DFT results

With r2SCAN+U, we obtain for rubidium thallium manganese fluoride (Rb2TlMn2F7) (I4/mmm, tetragonal) an in-plane (ab) electron effective mass of 0.52 m₀ and an effective mass of electrons along the crystallographic c axis of 7.7 m₀.

With r²SCAN, we obtain for VGe2 (I4/mmm) (+3.6% shear strain between [001] and [110]) (remark: without LO-TO splitting) a highest Γ-point phonon frequency of 253 cm^-1.

With r²SCAN, we obtain for cristobalite-like boron orthophosphate a formation energy per atom of -2.5 eV atom⁻¹.

With r2SCAN+rVV10, we obtain for amorphous Ta0.55Hf0.45Ox (remark: a learned potential made the glass) an isochoric specific heat capacity from harmonic phonons at 500 K of 0.334 kJ/(kg K) and an isochoric specific heat capacity from harmonic phonons at 600 K of 0.346 kJ/(kg K).

Calculations on the (100) facet of bismuth gallium sulfide (BiGa2S4) (P4/nnc, tetragonal) (terminated by 2 S over BiGa2) with r²SCAN yield an energy of occupied surface states above the valence band maximum of 0.28 eV, an unoccupied surface-state depth (Ec − Ess) of 0.46 eV and an average surface stress (fxx + fyy)/2 (positive in tension) of 0.1 N/m.

Calculations on intermetallic La2TiCo16 (R3m, rhombohedral) with r²SCAN yield a net magnetization of 1.14 T and a spin polarization at the Fermi level of -53 %.

With r2SCAN+SOC, we obtain for p-type conduction in barium calcium zirconium oxide (BaCaZr2O6) (Imm2, orthorhombic) a thermoelectric power at 600 K and a carrier density of 1e+18 cm⁻³ of 806 uV/K, a thermoelectric power at 600 K and a carrier density of 1e+19 cm⁻³ of 607 uV/K, a thermoelectric power at 600 K and a carrier density of 1e+20 cm⁻³ of 409 uV/K and a thermoelectric power at 600 K and a carrier density of 1e+21 cm⁻³ of 216 uV/K.

With r2SCAN+U, we obtain for strontium cobalt tantalum oxide (Sr3Co2TaO9) (C2, monoclinic) an unsigned on-site spin magnetic moment (Co, w/ SOC) of 2.63 μB.

Calculations on Sn2C (P-3m1) with r²SCAN yield an average volume per atom of 29 Å3/atom.

With HSE06+SOC, we obtain for n-type carriers in calcium gold oxide (CaAu2O4) (I41/a, tetragonal) a thermoelectric power at 600 K and a carrier density of 1e+18 cm⁻³ of -696 uV/K, a thermoelectric power at 600 K and a carrier density of 1e+19 cm⁻³ of -497 uV/K, a thermoelectric power at 600 K and a carrier density of 1e+20 cm⁻³ of -301 uV/K and a thermoelectric power at 600 K and a carrier density of 1e+21 cm⁻³ of -118 uV/K.

Calculations on NbMo (C2/m) with HSE06 yield a formation energy per atom of -0.1 eV atom⁻¹.

With r²SCAN, we obtain for YAu2Al (Fm-3m) a formation energy per atom of -0.7 eV atom⁻¹.

Calculations on interstitial H in amorphous La2O3 (mean over sites) with HSE06 (remark: this method missed its lab check; a learned potential made the glass) yield a vertical CTL (0 → +1) vs. VBM of 2.95 eV, an E_CBM − ε_vert(0→+1) of 1.80 eV, a vertical CTL (-1 → 0) vs. VBM of 0.13 eV and an E_CBM − ε_vert(-1→0) of 4.66 eV.

With sX-LDA, we obtain for Ga2S2Se (I41md, tetragonal) a calculated VBM–CBM gap of 3.0 eV.

With r²SCAN, we obtain for silver aluminum tin selenide (AgAlSnSe4) (Imma, orthorhombic) a ΔE_hull of 33 meV/atom, a cohesive energy Ec of 3.41 eV atom⁻¹, a ρ of 5.60 g/cm^3 and a formation energy with SOC of -0.570 eV atom⁻¹.

Calculations on intermetallic Ru2HfGa (P4/mmm, tetragonal) with r²SCAN yield a number of 4d electrons per ruthenium atom in filled states of 7.4, an EF-referenced center of mass of the occupied Ru 4d partial DOS of -2.18 eV, a number of 5d electrons per hafnium atom in filled states of 2.8, an EF-referenced center of mass of the occupied Hf 5d partial DOS of -2.94 eV, a number of 4s electrons per gallium atom in filled states of 1.0 and an EF-referenced center of mass of the occupied Ga 4s partial DOS of -7.29 eV.

Calculations on calcium cobalt neptunium oxide (Ca2CoNpO6) (P21/c, monoclinic) with r2SCAN+U yield a depth of the other spin channel's band edge below the valence band maximum of 0.05 eV and an opposite-spin CBM relative to the overall CBM of 0.20 eV.

Calculations on molybdenum aluminum germanide (Mo6AlGe) (Pm-3, cubic) with HISS yield an average volume per atom of 15 Å3/atom.

With HSE06+SOC, we obtain for Al0.5625Ga0.4375As0.6875Sb0.3125/Al0.125Ga0.875As0.8125Sb0.1875 on GaP0.5Sb0.5(001) a conduction band offset Ec(second layer) − Ec(first layer) of -0.455 eV, a valence band offset Ev(first layer) − Ev(second layer) of -0.050 eV, a calculated Eg(first layer) of 1.565 eV and a calculated Eg(second layer) of 1.061 eV.

Calculations on the (001) surface of LaPtAl (Pnma) (11.7 Å film) with PBEsol yield a work function φ of 2.8 eV.

Calculations on alpha-RuP4 (P21/c) with r²SCAN yield a mean longitudinal optical phonon energy of 36 meV.

Calculations on YMg7 (P-6m2) with r²SCAN yield a volume-normalised absorption cross-section of a small spherical particle in water over 400–700 nm of 17 μm²/μm³ and a volume-normalised absorption cross-section of a small spherical particle in water over 700–1350 nm of 2.5 μm²/μm³.

With LDA, we obtain for BaNi (P63/mmc) an electronic density of states near the Fermi level (within about 0.2 eV) of 0.802 states/eV per atom.

With HSE06, we obtain for the (1-11) facet of angelellite (Fe4O3(AsO4)2) (P-1, triclinic) (terminated by O over FeO, from the bulk band edges) a conduction band minimum below the vacuum level of 5.3 eV.

Calculations on Na2LiPSe4 (I-4, tetragonal) with MS2 (remark: doubtful: it includes the strain energy of another functional's geometry) yield a formation energy per atom of -0.8 eV atom⁻¹.

Calculations on cubic perovskite barium metatitanate with PBE+D3 yield a formation energy per atom of -3.2 eV atom⁻¹. Experiment gives BaTiO3 (P4mm) a formation enthalpy of -1660 kJ/mol (298 K, Barin's thermochemical tables).

With r2SCAN+rVV10, we obtain for the (171) facet of zirconium copper germanide (Zr2CuGe4) (Cmcm, orthorhombic) a work function φ of 4.5 eV.

With r²SCAN, we obtain for brownmillerite-type Sr2Co2O5 (Ima2, orthorhombic) (remark: in its own antiferromagnetic order) a net magnetization of 0.0 Bohr magnetons per atom.

With r2SCAN+rVV10, we obtain for Tl2MnGeTe4 (I-42m, tetragonal) (T = 300 K) a wavenumber below which vibrational modes carry 50% of the heat current of 23 cm^-1 and a wavenumber below which vibrational modes carry 90% of the heat current of 85 cm^-1.

With r2SCAN+U, we obtain for CuNi2SbO6 (R3, rhombohedral) a modulus of rigidity (G) of 90.1 GPa, a Young's modulus (Y) of 234 GPa, a Poisson's coefficient ν of 0.30, a ρ of 6.44 g/cm^3, a bulk modulus −V(∂P/∂V) of 191 GPa and an A^U of 0.03.

With r²SCAN, we obtain for BaSrAuGeSi2 (Fmmm, orthorhombic) a density of states at the Fermi level of 0.13 per eV per atom.

With r²SCAN, we obtain for intermetallic Mg14CuZn (P-6m2, hexagonal) an average atomic basin volume of magnesium from Bader analysis of 11.6 Å3, an average atomic basin volume of copper from Bader analysis of 46.6 Å3 and an average atomic basin volume of zinc from Bader analysis of 43.9 Å3.